First-principles data

crystal; symmetry; system; experiment; theory; remark; result
monoclinic BiSb3Te6; Cm; -; BiSb3Te6 (alloy, R-3m): band gap 0.17 eV (FTIR absorption edge); GW (G0W0 from r²SCAN); -; "computed lowest direct bandgap 0.54 eV; Z factor at the valence band edge 0.75; QP weight at the CBM 0.76"
tetragonal CaGeNi; I41md; -; -; r²SCAN; -; "imaginary part of the interband dielectric function at 3 eV 6.9; imaginary part of the interband dielectric function at 5 eV 5.1"
hcp Co; P63/mmc; -; cohesive energy 4.43 eV per atom (sublimation energy); r²SCAN; -; cohesion energy 4.70 eV atom⁻¹
erniggliite (As2S6SnTl2); -; -; -; r²SCAN+rVV10; -; total magnetic moment per atom 0.00 μB/atom
rhombohedral Co3Cu3Se8; R-3m; -; -; r²SCAN; -; "shear modulus 33 GPa; elastic modulus 88 GPa"
delta-NW; -; dilute Ge impurity; -; r²SCAN; "it replaces W; with a chemical potential of 0.0 eV for the replaced atom"; enthalpy of dissolution of the solute from its elemental form 1.28 eV
TiPt2Se6; P-3m1; at 8 GPa; -; GFN1-xTB (tight binding); -; mean density of states in a window of roughly ±0.2 eV centred on EF 1.209 states/eV per atom
FeOCl-type BrNTi; -; hole-type charge carriers; -; r²SCAN + SOC; The undoped crystal's own electrons and holes change the coefficient by 10 μV/K or more up to 10¹⁸ per cm³ at 900 K, and the second set's often at heavier doping and lower temperature too. Those values hang on the gap, and on giving electrons and holes the same relaxation time. r2SCAN usually makes a gap too narrow. HSE06 gives these bands a gap of 1.61 eV; "thermopower at 900 K for a doping level of 1e+18 cm⁻³ 461 μV/K; thermopower at 900 K for a doping level of 1e+19 cm⁻³ 387 μV/K; thermopower at 900 K for a doping level of 1e+20 cm⁻³ 198 μV/K; thermopower at 900 K for a doping level of 1e+21 cm⁻³ 75 μV/K"
Sr3YCo2O8; Pm; -; -; r²SCAN+U; -; "worst-axis resistivity scaling figure of merit ρ0 × λ 689 ×10⁻¹⁶ Ω m²; transport spin polarization 100 %"
orthorhombic Ag2Au3Zn2; Immm; -; -; r²SCAN; -; "electric field gradient Vzz at Ag -3.66 ×10²¹ V/m²; electric field gradient Vzz at Zn -4.38 ×10²¹ V/m²; asymmetry parameter of the electric field gradient at Zn 0.38; magnitude of the Zn quadrupole coupling constant 12.9 MHz; highest zero-field quadrupole resonance frequency of the Zn nuclei 3.77 MHz"
hexagonal N18Ta2W9; P-62m; -; -; r²SCAN; -; total magnetic moment per atom 0.00 μB/atom
tetragonal BrHSTl2; P4mm; -; -; LDA; -; ΔHf -0.53 eV atom⁻¹
orthorhombic HfSn2; Cmcm; -0.75% biaxial strain in the (001) plane; -; HSE06; -; "mean density of states in a window of roughly ±0.2 eV centred on EF 0.283 states/eV per atom; strain energy Es 1.087 meV per atom; mean biaxial stress (tension positive) -1.071 GPa"
rhombohedral Cl9Cs3Lu2; R-3c; at 300 K; -; r²SCAN+rVV10; -; "third- to second-order force ratio F3/F2 in percent at classical thermal displacements 23; four-phonon share of heat-carrying phonon scattering in per cent 14; coherences' conductivity κC as a percentage of total lattice thermal conductivity 27"
cadmium selenide (0001) with a molybdenum monoboride overlayer; -; -; -; r²SCAN; -; specific interface energy γi 1.66 J/m²
monoclinic Br4InRb2Tl; P2/m; -; -; r²SCAN+rVV10; -; "nearest-neighbour bond length d(In–Br) 3.32 Å; nearest-neighbour bond length d(Tl–Br) 3.33 Å; nearest-neighbour bond length d(Rb–Br) 3.39 Å"
orthorhombic AlNb8; Fmmm; -; -; PBEsol; without LO-TO splitting; maximum zone-center phonon frequency (no LO-TO splitting) 290 1/cm
hexagonal BaBiPt; P-6m2; -; -; r²SCAN+rVV10; -; bulk modulus 57 GPa
NiO2; R-3m; sheet, 4 layers; -; LDA; -; cleavage energy 0.29 J/m²
tetragonal Bi2OSe2; P4/nmm; at 300 K; -; r²SCAN+rVV10; -; "third- to second-order force ratio F3/F2 in percent at classical thermal displacements 19; four-phonon share of heat-carrying phonon scattering in per cent 15; coherences' conductivity κC as a percentage of total lattice thermal conductivity 10"
cubic MnNb6Sn; Pm-3; -; -; r²SCAN; -; "real part of the dielectric function at 633 nm -9.5; imaginary dielectric function ε2(633 nm) 30"
C14H16O4S; P-1; -; -; r²SCAN+rVV10; -; ΔHf -0.26 eV atom⁻¹
Y2PdSi3; Imm2; -; -; r²SCAN; -; "orbital-resolved DOS at EF for Y 4d (eV⁻¹ per Y atom) 0.73; orbital-resolved DOS at EF for Pd 4d (eV⁻¹ per Pd atom) 0.19; orbital-resolved DOS at EF for Si 3p (eV⁻¹ per Si atom) 0.26"
FeBO3; Pnma; -; -; r²SCAN+U; -; "elastic modulus c11 256 GPa; elastic modulus c12 103 GPa; elastic modulus c13 134 GPa; elastic modulus c22 329 GPa; elastic modulus c23 162 GPa; elastic modulus c33 308 GPa"
triclinic C14H13N3; P-1; -; -; r²SCAN+rVV10; -; atomic volume 9.3 Å3/atom
monoclinic C10H18; P21/c; -; -; r²SCAN+rVV10; -; "hull distance 109 meV per atom; cohesive energy 4.35 eV atom⁻¹; mass per unit volume 1.03 g/cm^3"
orthorhombic I3NaRb2; Immm; -; -; r²SCAN+rVV10; -; "hull distance 28 meV per atom; cohesive energy 2.80 eV atom⁻¹; mass per unit volume 3.68 g/cm^3; formation energy E_f calculated with spin–orbit coupling (SOC) -1.589 eV atom⁻¹"
orthorhombic CuMg2S4Sc; Pmm2; -; -; DD-RSH-CAM; -; computed energy band gap 2.42 eV
Pd2Si5GeP4; P1; -4.5% uniaxial strain along [010], other dimensions held; -; HSE06; -; computed energy band gap 0.55 eV
trigonal CI2Y2; P-3m1; -; -; r²SCAN+rVV10; -; effective mass of electrons 0.51 m0
post-perovskite GeMgO3; -; at 8 GPa; -; PBEsol; -; effective mass of electrons 0.30 m0
monoclinic Ag3Hg2; C2/m; on the lattice of Au2Ag3; -; PBEsol; without LO-TO splitting; maximum zone-center phonon frequency (no LO-TO splitting) 165 1/cm